Calculated properties

When AgCuHgSnS4 in I-4, No. 82 is calculated with r2SCAN, the electric field gradient Vzz at Sn is -0.38 ×10²¹ V/m², the asymmetry parameter η of the Sn EFG tensor is 0.00, the electric field gradient Vzz at S is 10.1 ×10²¹ V/m², the asymmetry parameter η of the S EFG tensor is 0.69, the magnitude of e²qQ/h at the S site is 16.9 MHz and the highest S NQR frequency is 9.13 MHz.
We ran vdW-DF-cx on SnCl4 in I-42m, No. 121 (remark: without LO-TO splitting) and found that its ω_max(Γ) is 364 cm-1.
When a Se_W center in ordered W0.5Mo0.5Se2 in P-6m2, No. 187 (in the growth environment that most promotes this defect) is calculated with r2SCAN+rVV10 with HSE06 band edges (remark: further charges may be stable), the energy of formation for net charge +2 with the electron chemical potential at the VBM is 3.38 eV, the energy of formation for net charge +1 with the electron chemical potential at the VBM is 3.10 eV, the energy of formation for net charge 0 with the electron chemical potential at the VBM is 3.03 eV and the energy of formation for net charge -1 with the electron chemical potential at the VBM is 3.91 eV.
When TlInF2 in P4mm, No. 99 is calculated with r2SCAN+rVV10, the first-neighbor distance r(In–F) is 2.31 Å and the first-neighbor distance r(Tl–F) is 2.64 Å.
We ran r2SCAN on K3Cm(AsO4)2 in P21/m, No. 11 and found that its max. atomic-sphere spin moment ms is 6.40 μB.
We ran r2SCAN+rVV10 shifted to the HSE06 gap on Hg3PI3 in Pm and found that its calculated excess of the optical onset over the energy gap is 0.03 eV, its lowest photon energy with direct absorption coefficient α_dir ≥ 10 μm⁻¹ is 2.36 eV, its coefficient of direct absorption for 589 nm light is 6.3 per μm and its ideal PCE at 0.5 μm absorber thickness (direct transitions only) is 28.9 %.
When the P2O5(011) surface in Pnma, No. 62 is calculated with r2SCAN, the E_surf is 0.41 J m⁻².
When In4GaP3As2 in Imm2 is calculated with PET-OMat-S (machine-learned potential), the bulk modulus is 56 GPa.
We ran r2SCAN on Sc4AgAl3 in P4/mmm, No. 123 and found that its E_form is -0.42 eV/atom.
When TiO2-II in Pbcn (+3.6% shear strain between [001] and [100]) is calculated with PBEsol, the softest optical mode frequency at q = 0 (negative if unstable) is 143.7 cm-1, the ε∞ (isotropic average) is 7.453 and the isotropically averaged refractive index n(λ → ∞) is 2.730. Experimentally, unstrained TiO2 (anatase, I41/amd) has a refractive index of 2.55 (in air). Experimentally, unstrained TiO2 (rutile, P42/mnm) has an electronic permittivity of 7.37 (weighted mean over directions).
We ran r2SCAN on CaIr2P2 in P3221, No. 154 and found that its bulk modulus is 149 GPa.
We ran r2SCAN on Hf2ON2 in P1, No. 1 and found that its first-order pressure coefficient of the electronic gap is -6.1 meV/GPa, its calculated band-gap deformation potential dE_g/d ln V is 1.38 eV, its calculated direct band gap deformation potential ∂Eg,dir/∂ln V is 0.80 eV and its bulk modulus under hydrostatic loading is 226 GPa.
We ran PBEsol on Mg4ZnSe5 in I-4m2 and found that its softest optical mode frequency at q = 0 (negative if unstable) is 47.52 cm-1, its ε∞ (isotropic average) is 5.179, its orientation-averaged phonon thermal conductivity at 300 K is 10.80 W/mK, its lattice contribution to the thermal conductivity normal to the c axis at 300 K is 12.12 W/mK, its Tr(κL)/3 at 300 K with zero isotopic mass variance is 11.36 W/mK and its isotropically averaged refractive index n(λ → ∞) is 2.276.
We ran r2SCAN on CuCNS in P63mc (+1% biaxial strain in the (10-10) plane, other dimensions held) (remark: without LO-TO splitting) and found that its ω_max(Γ) is 2193 cm-1. When unstrained CuCNS (3-layer polytype, R3m) is measured, the highest zone-centre phonon is 2173 cm⁻¹ (powder, Raman).
We ran HSE06+D3(BJ) on TeS2 in P212121, No. 19 and found that its E_form is 0.10 eV/atom.
When the Ca2MoO4(001) surface in Pbca, No. 61 (top layer O, then Ca) is calculated with r2SCAN+U, the E_surf is 0.93 J m⁻².